Calculated properties

We ran r2SCAN shifted to the HSE06 gap on Cu3MnS4 in P-43m, #215 and found that its refractive index at long wavelengths is 3.18, its electronic permittivity is 10.1, its refractive index at 589 nm is 2.21, its onset of direct absorption at 1 per μm is 1.09 eV, its theoretical onset above band gap is 0.28 eV and its onset of direct absorption at 10 per μm is 1.17 eV.
When PuBr2Cl5 in C2/m, #12 is calculated with r2SCAN+rVV10, the distance to the next valence band of its spin is 0.13 eV.
When PdPtB in Fdd2, #43 is calculated with r2SCAN meta-GGA, the reflectance (450 nm) is 45 %, the reflectance (550 nm) is 49 %, the reflectance (633 nm) is 54 % and the reflectance (650 nm) is 54 %.
We ran r2SCAN meta-GGA on Sc3Mg2Ru in Cmmm, #65 and found that its mean Bader charge (Sc) is 1.24 e, its mean Bader charge (Mg) is -0.04 e and its mean Bader charge (Ru) is -3.62 e.
When La4Ag2InAl in R-3m, #166 is calculated with r2SCAN meta-GGA, the electrons per atom (filled shells, La 5d) is 2.1, the band centre from the Fermi level (filled shells, La 5d) is -1.71 eV, the electrons per atom (filled shells, La 4f) is 0.1, the band centre from the Fermi level (filled shells, La 4f) is -1.12 eV, the electrons per atom (filled shells, Ag 4d) is 9.8 and the band centre from the Fermi level (filled shells, Ag 4d) is -4.83 eV.
When largely disordered CrHf deposited on a-HfSiO4, with 4.5 interfacial O atoms per nm² is calculated with r2SCAN meta-GGA (remark: a learned potential made the glass; this method failed its lab check), the effective work function is 4.091 eV.
We ran PBEsol+DMFT on BeAg2TiSe4 in I-42m, #121 and found that its largest lasting moment of a d shell in the paramagnet is 0.032 μB and its largest instantaneous moment of a d shell is 1.484 μB.
When LaTcO4Cl in C2/m, #12 is calculated with r2SCAN meta-GGA, the energy above hull is 29 meV/atom, the cohesive energy is 5.60 eV/atom and the density is 4.13 g/cm³.
When BiScTe3 in P2/m is calculated with r2SCAN+rVV10, the bulk modulus is 29 GPa.
We ran r2SCAN+rVV10 on silicon(II) chloride in Pnma, #62 and found that its elastic constant (C44) is 5.9 GPa, its elastic constant (C55) is 2.0 GPa and its elastic constant (C66) is 9.5 GPa.
We ran r2SCAN+rVV10 on BaPtS2 in Cmcm, #63 and found that its electron density of states mass is 0.70 m_e, its effective density of conduction states at 300 K is 1.5e+19 per cm³, its distance to the next conduction band is 0.64 eV, its hole mass is 0.77 m_e, its hole density of states mass is 3.3 m_e and its effective density of valence states at 300 K is 1.5e+20 per cm³.
We ran r2SCAN+rVV10 on SrCaN in P21/m, #11 and found that its field gradient Vzz (Sr) is 2.52 ×10²¹ V/m², its field gradient's asymmetry (Sr) is 0.46, its quadrupole coupling size (Sr) is 18.6 MHz, its highest NQR line (Sr) is 3.04 MHz, its field gradient Vzz (Ca) is 1.54 ×10²¹ V/m² and its field gradient's asymmetry (Ca) is 0.73.
We ran r2SCAN meta-GGA on Fe2IrGa in P4/mmm, #123 and found that its shear modulus is 79.4 GPa, its Young's modulus is 211 GPa, its Poisson ratio is 0.33, its density is 11.8 g/cm³, its hydrostatic bulk modulus is 205 GPa and its universal anisotropy index is 1.1.
When holes in zirconium(IV) selenide in P63mc, #186 is calculated with HSE06 with spin–orbit coupling, the highest power factor over relaxation time (300 K) is 7.3 ×10¹⁰ W/(m K² s), the highest power factor over relaxation time (600 K) is 21 ×10¹⁰ W/(m K² s) and the highest power factor over relaxation time (900 K) is 34 ×10¹⁰ W/(m K² s).
When Ag2HgSiSe3S in Cm, #8 is calculated with HSE06 hybrid DFT, the theoretical least direct gap is 1.28 eV, the theoretical band gap with spin-orbit coupling is 1.20 eV and the theoretical least direct gap with spin-orbit coupling is 1.25 eV.
We ran r2SCAN+D3(BJ) on Bi3AsTe6 in R3m, #160 and found that its volume is 33.1 Å³/atom.
We ran r2SCAN+rVV10 on GeTeSe in P21/m, #11 and found that its elastic constant (C44) is 35.3 GPa, its elastic constant (C55) is 13.0 GPa, its elastic constant (C66) is 29.6 GPa, its elastic constant (C15) is 4.9 GPa, its elastic constant (C25) is 1.5 GPa and its elastic constant (C35) is -1.6 GPa.
We ran r2SCAN with spin–orbit coupling on holes in SrSnSiS4 in P21/m, #11 and found that its Seebeck coefficient at 300 K (doping 1e+18 per cm³) is 542 μV/K, its Seebeck coefficient at 300 K (doping 1e+19 per cm³) is 346 μV/K, its Seebeck coefficient at 300 K (doping 1e+20 per cm³) is 170 μV/K and its Seebeck coefficient at 300 K (doping 1e+21 per cm³) is 83 μV/K.
When TiNi7 in P-6m2, #187 is calculated with r2SCAN meta-GGA, the site moments (Ti) is -0.20 μB.
We ran PET-OMAD-S (machine-learned potential) on rock salt baria (remark: without LO-TO splitting) and found that its highest zone-center phonon is 85 cm-1. Measurements on it find a highest zone-centre phonon of 146 cm⁻¹ (infrared TO mode).
We ran r2SCAN+rVV10 on AgRh2Te4 in Fd-3m, #227 and found that its field gradient Vzz (Ag) is 0.00 ×10²¹ V/m², its field gradient Vzz (Rh) is -2.70 ×10²¹ V/m², its field gradient's asymmetry (Rh) is 0.00, its field gradient Vzz (Te) is 2.56 ×10²¹ V/m² and its field gradient's asymmetry (Te) is 0.00.
When ThRuAl in Pnma, #62 is calculated with r2SCAN meta-GGA, the unscreened plasma energy of free electrons is 3.48 eV, the least unscreened plasma energy over polarisations is 2.07 eV, the lowest plasmon is 15.31 eV, the sunlight absorbed by an opaque piece is 40 %, the daylight through a 10 nm film is 18 % and the width of hyperbolic range is 0.00 eV.
When Rh3Sn in Pm-3m, #221 is calculated with r2SCAN meta-GGA, the lattice constant a is 3.929 Å, the density is 11.71 g/cm³, the mean distance to the nearest neighbour is 2.778 Å and the mean distance from Rh to its 12 nearest neighbours is 2.778 Å.
When Be on B's site in K3BAs2 in C2/c is calculated with r2SCAN+rVV10 with HSE06 band edges (remark: further charges may be stable), the unpaired electrons (charge 0) is 1 and the unpaired electrons (charge -1) is 0.00.
When InGa4S7 in Pmn21, #31 is calculated with HSE06 hybrid DFT, the sizes of the largest moments within atomic spheres (In) is 0.22 μB.
We ran r2SCAN meta-GGA on Nd2PdBi in C2/c (no spin) and found that its formation energy is -0.94 eV/atom.
When Ba2CuAmO6 in I4/m, #87 is calculated with r2SCAN+U, the energy above hull is 0.0 meV/atom, the density is 7.73 g/cm³ and the formation energy with spin-orbit coupling is -2.516 eV/atom.
When La2Al7 in P-3m1, #164 is calculated with r2SCAN meta-GGA, the shear modulus is 47.7 GPa, the Young's modulus is 117 GPa, the Poisson ratio is 0.23, the density is 4.06 g/cm³, the hydrostatic bulk modulus is 72.5 GPa and the universal anisotropy index is 0.09.
When SrCu3S3 in P63/m, #176 is calculated with r2SCAN meta-GGA (remark: metallic, and in good metals electrons carry most of the heat), the bulk over shear modulus is 3.83, the longitudinal sound speed is 3.78 km/s, the transverse sound speed is 1.66 km/s, the mean sound speed is 1.88 km/s, the Debye temperature is 202 K and the minimum lattice thermal conductivity is 0.52 W/(m K).
When Pt2Ni3GeSi3 in Amm2 is calculated with r2SCAN meta-GGA, the volume is 13.0 Å³/atom.
When Li2Mg2PdCuSn2 in P-4m2, #115 is calculated with r2SCAN meta-GGA, the reflectance (450 nm) is 60 %, the reflectance (550 nm) is 48 %, the reflectance (633 nm) is 39 % and the reflectance (650 nm) is 36 %.
We ran DFT (PBEsol) on Hf2Ta3Nb2C7 in R-3m and found that its density of states within about 0.4 eV of the Fermi level is 0.292 states/eV per atom, its shear modulus (Hill average) is 219.5 GPa, its Young's modulus (Hill average) is 532.6 GPa, its elastic constant C11 is 585.6 GPa, its elastic constant C12 is 153.5 GPa and its elastic constant C13 is 188.0 GPa.